DFT results

Calculations on Cd4S3Se in R3m with PET-OMAD-S (machine-learned potential) yield a volume of 26 Å³ per atom.
With r²SCAN, we obtain for orthorhombic Hf-Nb-Rh compound Hf2NbRh5 in Pbam, orthorhombic a volume of 16 Å³ per atom.
With EAM (force field), we obtain for monoclinic Zr-Cu-Pd-Al compound Zr4Cu3PdAl4 in P2/m, monoclinic a volume of 17 Å³ per atom.
With r2SCAN+rVV10, we obtain for monoclinic Au2BaGeSe2S2 in C2, monoclinic a volume of 26 Å³ per atom.
Calculations on orthorhombic cadmium zinc tin oxide (CdZnSnO4) in Pmma, orthorhombic (-1% uniaxial strain along [001]) with GGA-PBEsol yield a volume of 13 Å³ per atom.
Calculations on rhombohedral Y-Ni compound Y5Ni19 in R-3m, rhombohedral with r²SCAN yield a volume of 14 Å³ per atom.
With PET-OMat-S (machine-learned potential), we obtain for rhombohedral Ag-Co-Sn compound Ag5CoSn2 in R3m, rhombohedral a volume of 18 Å³ per atom.
With r²SCAN, we obtain for trigonal titanium tantalum carbide (TiTa2C3) in P-3m1, trigonal a volume of 11 Å³ per atom.
Experimentally, ScN (Fm-3m) has a volume of 11.39 Å³/atom (diffraction). With AFQMC, we obtain for zincblende ScN a volume of 14 Å³ per atom.
Calculations on tetragonal lanthanum bismuth sulfide (La4BiS7) in P-4m2, tetragonal with HSE yield a volume of 24 Å³ per atom.
Calculations on orthorhombic yttrium gold silicide (Y2Au3Si) in Pmm2, orthorhombic with r²SCAN yield a volume of 21 Å³ per atom.
With r²SCAN, we obtain for SrAg3Ga3 in R-3m a volume of 20 Å³ per atom.
Calculations on monoclinic La-Ru-Ir-Pt compound La8RuIr2Pt in P2/m, monoclinic with r²SCAN yield a volume of 34 Å³ per atom.
Experiment gives Sr4LiB3N6 (Im-3m) a volume of 14.80 Å³/atom (diffraction). Calculations on cubic Sr4LiB3N6 in Im-3m, cubic with SCAN yield a volume of 15 Å³ per atom.
With r2SCAN+U, we obtain for rhombohedral magnesium nickel gallium oxide (MgNiGa4O8) in R3m, rhombohedral a volume of 10 Å³ per atom.
Calculations on orthorhombic copper scandium tin sulfide (CuScSnS3) in Pnma, orthorhombic with r²SCAN yield a volume of 20 Å³ per atom.